When ScRh4In3 in Pmmm is calculated with LAK, the density of states within about 0.2 eV of the Fermi level is 0.280 states/eV per atom. We ran r²SCAN and PBEsol+U on NiY6Si2S14 in P3 and found that its largest shear thickness coupling k2 is 28.3 %, its largest clamped film e31f is 2.21 C/m² and its largest harvesting figure is 19.5 GPa. We ran r2SCAN meta-GGA on GaHf4Ge in I422 and found that its phonon-limited resistivity at 300 K is 31.3 μΩ cm. When 21R-SiC (+4.5% shear strain between [1-100] and [0001]) is calculated with GGA-PBEsol, the hole mass (harmonic mean over directions) is 0.582 m_e, the energy relative to the unstrained cell is 10.51 meV/atom and the shear stress is 7.218 GPa. In the lab, unstrained SiC (alpha, wurtzite, P63mc) shows a hole mass of 1 m_e (300 K). When Ru2InSi in P4/mmm is calculated with r2SCAN meta-GGA, the wavelength (dip in reflectance) is 720 nm and the reflectance (dip in reflectance) is 38 %. When moskvinite-(Y) (YNa2KSi6O15) (at 300 K) is calculated with r2SCAN meta-GGA, the lattice thermal conductivity within one 100 nm grain (a) is 1.6 W/(m K), the lattice thermal conductivity within one 100 nm grain (b) is 1.4 W/(m K) and the lattice thermal conductivity within one 100 nm grain (c) is 1.2 W/(m K). We ran r²SCAN+U, scaled to measurement on Mg6Se5S in C2/m and found that its energy of Mn²⁺'s emission from r2SCAN+U is 1.87 eV. When Nb2SrBa3O9 in P-3m1 is calculated with r2SCAN meta-GGA, the volume is 15.7 Å³/atom. In the lab, Nb2SrBa3O9 (P63/mmc) shows a volume of 16.33 Å³/atom (diffraction).